First-principles data

When ZnSnSb2 (space group I-42d) (temperature: 300) is calculated with r²SCAN, the c-axis κ<sub>lat</sub> at 300 K from first-principles Boltzmann transport (r²SCAN) is 12.19 W/(m K). As measured, it has a thermal conductivity of 4.1 W/(m K) (polycrystal, 85% dense, 295 K, less the electrons' part, laser flash).
When BeCd<sub>2</sub>O<sub>3</sub> (beryllium cadmium oxide) (space group Imm2, #44) is calculated with r²SCAN, the lowest ω<sub>opt</sub>(Γ) (< 0 if imaginary) is 66.32 1/cm.
We ran r²SCAN on Ba<sub>4</sub>InNbO<sub>8</sub> (barium indium niobium oxide) (space group Cmmm, #65) and found that its wavenumber of the most intense infrared band is 333 1/cm, its infrared intensity I<sub>IR</sub> of the strongest IR-active phonon is 2943 km/mol, its ΣI_IR is 13696 km/mol and its largest ω<sub>LO</sub> among the polar modes is 667 1/cm.
When LaRe<sub>2</sub>Si<sub>2</sub> (lanthanum rhenium silicide) (space group Imma, #74) is calculated with r²SCAN, the elastic constant C<sub>11</sub> is 294 GPa, the elastic constant C<sub>12</sub> is 86.1 GPa, the elastic constant C<sub>13</sub> is 90.0 GPa, the elastic constant C<sub>22</sub> is 303 GPa, the elastic constant C<sub>23</sub> is 86.0 GPa and the elastic constant C<sub>33</sub> is 231 GPa.
We ran r²SCAN on La<sub>2</sub>Rh<sub>3</sub>As (lanthanum rhodium arsenide) (space group R-3m, #166) and found that its Drude plasma frequency is 4.11 eV, its root mean square (RMS) electron velocity on the Fermi surface is 4.29 ×10⁵ m/s, its ρ<sub>0λ</sub> product is 14.5 ×10⁻¹⁶ Ω m², its smallest principal plasma frequency is 3.44 eV, its ω<sub>p</sub>,max is 5.19 eV and its product of bulk resistivity and mean free path (ρ<sub>0λ</sub>) along the optimal axis is 9.71 ×10⁻¹⁶ Ω m².
We ran r²SCAN on As3 Ga3 In1 P1 (space group R3m, #160) (+3% [1-100] uniaxial strain, lateral dimensions fixed) and found that its lowest ω<sub>opt</sub>(Γ) (< 0 if imaginary) is 44.57 1/cm.
We ran r2SCAN+rVV10 on Sr3Po2Se (space group P-3m1) and found that its energy above the convex hull is 26 meV/atom, its E<sub>coh</sub> per atom is 4.18 eV per atom, its mass per unit volume is 5.80 g cm⁻³ and its SOC-corrected formation energy is -1.872 eV per atom.
We ran r²SCAN on FrInPb intermetallic (space group P4/nmm, #129) and found that its ε<sub>2</sub>^inter(3 eV) is 12 and its ε<sub>2</sub>^inter(5 eV) is 2.7.
We ran r2SCAN+rVV10 on cubic HfW<sub>2</sub>(111) on top of trigonal La<sub>2</sub>O<sub>2</sub>S(0001) and found that its shortest distance across the interface is 2.06 Å and its interface dipole barrier is 1.44 eV.
We ran r²SCAN on Y2Pt3Si (space group P63/mmc) and found that its mass per unit volume is 10.69 g cm⁻³, its energy above the convex hull of competing phases is 206 meV/atom, its E<sub>coh</sub> per atom is 6.09 eV per atom and its DOS at E<sub>F</sub> is 0.50 per eV per atom.
We ran r²SCAN on Th<sub>2</sub>PaGa<sub>2</sub>P<sub>2</sub> (thorium protactinium gallium phosphide) (space group R-3m, #166) and found that its volume per atom is 23 Å³ per atom.
When RbLiSnCl<sub>6</sub> (rubidium lithium tin chloride) (space group P312, #149) ((0001) biaxial strain, ε<sub>∥</sub> = +1.6%, ε<sub>⊥</sub> = 0) is calculated with PET-OMat-S+D3(BJ) (machine-learned potential), the lowest ω<sub>opt</sub>(Γ) (< 0 if imaginary) is 44.00 1/cm.
When EuH<sub>2</sub> (europium hydride) (space group Pnma, #62) is calculated with r²SCAN, the effective density of states for holes at T = 300 K is 4.1e+21 cm^-3, the splitting between the top valence band and the next same-spin band is 0.00 eV and the separation of the valence-band edges of the two spin channels is 2.87 eV.
When ScTiOsO<sub>6</sub> (scandium titanium osmium oxide) (space group P321, #150) is calculated with r2SCAN+U, the mass per unit volume is 6.28 g cm⁻³ and the energy above the convex hull of competing phases is 2 meV/atom.
We ran r²SCAN on ordered ZnS<sub>0.25</sub>Se<sub>0.75</sub> (space group P3m1, #156) ((0001) biaxial strain, ε<sub>∥</sub> = -1.5%, ε<sub>⊥</sub> = 0) and found that its lowest ω<sub>opt</sub>(Γ) (< 0 if imaginary) is 43.78 1/cm, its ⟨ε<sub>∞</sub>⟩ is 6.061, its direction-averaged n(0) is 2.462 and its birefringence n<sub>∥</sub> − n<sub>⊥</sub> relative to the optic axis is 0.037.
When BaCu<sub>2</sub>O<sub>2</sub> (barium copper oxide) (space group I4<sub>1</sub>/amd, #141) (at T = 300 K) is calculated with r²SCAN, the frequency below which phonons contribute 50% of κ<sub>L</sub> is 46 1/cm and the frequency below which phonons contribute 90% of κ<sub>L</sub> is 155 1/cm.
We ran r²SCAN on BaIr<sub>3</sub>Si<sub>7</sub> (barium iridium silicide) (space group R-3c, #167) and found that its unscreened Drude plasma energy is 1.84 eV, its lowest principal unscreened plasma frequency is 1.63 eV, its lowest plasmon energy is 21.52 eV, its opaque-surface solar absorptance α<sub>sol</sub> is 55 %, its T<sub>lum</sub> (film thickness 10 nm) is 27 % and its hyperbolic spectral bandwidth Δ(ħω) is 0.00 eV.
We ran r²SCAN on BaLa<sub>5</sub>S<sub>8</sub> (barium lanthanum sulfide) (space group I-4, #82) and found that its K<sub>0</sub> is 70 GPa.
We ran HSE06 with spin–orbit coupling on p-type conduction in double perovskite Sr<sub>2</sub>MgMoO<sub>6</sub> (space group I4/m, #87) and found that its S (600 K, doping 1e+18 cm⁻³) is 806 uV/K, its S (600 K, doping 1e+19 cm⁻³) is 608 uV/K, its S (600 K, doping 1e+20 cm⁻³) is 410 uV/K and its S (600 K, doping 1e+21 cm⁻³) is 214 uV/K.
When the C-S pair (C<sub>O</sub>–S<sub>O</sub>) in α-quartz SiO<sub>2</sub> (space group P3<sub>2</sub>21, #154) is calculated with HSE, the donor level (+1/0) above E<sub>v</sub> is 3.58 eV and the donor level (+1/0) below E<sub>c</sub> is 4.21 eV.
When In3BP2Sb2 (space group Cm) is calculated with WC, the volume per atom is 26 Å³ per atom.
When Cd3ZnO4 (space group P-43m) is calculated with r²SCAN, the highest NQR transition frequency for O is 0.290 MHz.
We ran HSE on a Mg vacancy in Mg1 O6 Sr2 Te1 (space group C2/m, #12) and found that its double donor level (+2/+1) above E<sub>v</sub> is 0.65 eV, its double donor level (+2/+1) below E<sub>c</sub> is 3.93 eV, its transition level (+1/−2) above E<sub>v</sub> is 0.95 eV and its transition level (+1/−2) below E<sub>c</sub> is 3.64 eV.
When Hf<sub>2</sub>TiAlN (hafnium titanium aluminum nitride) (space group P4/mmm, #123) is calculated with r²SCAN, the ε<sub>2</sub>^inter(0.5 eV) is 58, the ε<sub>2</sub>^inter(0.75 eV) is 46, the ε<sub>2</sub>^inter(1 eV) is 34, the ε<sub>2</sub>^inter(1.25 eV) is 23, the ε<sub>2</sub>^inter(1.5 eV) is 19 and the ε<sub>2</sub>^inter(2 eV) is 17.